Simulation summary

* La2NiTiS5 (space group Cmc2_1): r²SCAN bulk modulus 82 GPa
* Y3AlN (space group Pm-3m): r²SCAN bulk modulus 93 GPa
* AgPtRhO4 (space group Imma): r²SCAN bulk modulus 167 GPa
* TlVN2 (space group Fd-3m): SG4 bulk modulus 117 GPa
* Ni2B (space group Cmce): r²SCAN bulk modulus 251 GPa [experimental value: Ni2B (I4/mcm): bulk modulus 236.8 GPa (powder, high-pressure X-ray diffraction)]
* K2Nb4O11 (space group P1): PBEsol bulk modulus 138 GPa
* Sn3Se4 (space group C2/m): PBEsol bulk modulus 43 GPa
* Na2Ni(SO4)2·4H2O (space group P2_1/c): r²SCAN+U bulk modulus 40 GPa
* Sr2Sb2O4BrCl (space group P-1), 2 + 2 superlattice: MACE-MPA-0 (machine-learned potential) bulk modulus 35 GPa
* TiTa4 (space group C2/m): r²SCAN bulk modulus 181 GPa
* HfMn6Si6 (space group P6/mmm): r²SCAN bulk modulus 177 GPa
* Hf2Al3C4 (space group P6_3/mmc): LDA bulk modulus 215 GPa
* C36 NbZn2 (space group P6_3/mmc): r²SCAN bulk modulus 156 GPa
* BaO (space group Pm-3n): r²SCAN+rVV10 bulk modulus 45 GPa [experimental value: BaO (rock salt, Fm-3m): bulk modulus 75.4 GPa (298 K, adiabatic, Hill average of single-crystal constants, ultrasonic pulse)]
* Sb3AsTe6 (space group Cm): r²SCAN+D4 bulk modulus 27 GPa
* Cs2WSe4 (space group Pnma): r²SCAN+rVV10 bulk modulus 16 GPa
* α-CsCl (space group Pm-3m): r²SCAN+rVV10 bulk modulus 21 GPa [experimental value: bulk modulus 18 GPa (static compression)]
* PdCu2Al3 (space group P-3m1): r²SCAN bulk modulus 150 GPa
* La4Mn3RuSi4 (space group P-4m2): r²SCAN bulk modulus 60 GPa
* Ti6Co5Rh (space group Immm): r²SCAN bulk modulus 168 GPa
* AgIn2SbTe2 (space group I-4m2): r²SCAN+rVV10 bulk modulus 45 GPa
* CaCN2 (space group R-3m): r²SCAN bulk modulus 75 GPa
* Ti8Cu3Zn (space group P4/mmm): r²SCAN bulk modulus 131 GPa
* MoGeSi (space group Cmmm): HSE06 bulk modulus 208 GPa